Simulation summary

- monoclinic Y₂Si₄CN₆ (P2₁/c, no. 14), site: Y2: a calculation of Ce³⁺'s light (r²SCAN+U ΔSCF and a learned potential's force constants) Ce³⁺ emission bandwidth at room temperature (each of the two bands) 288 meV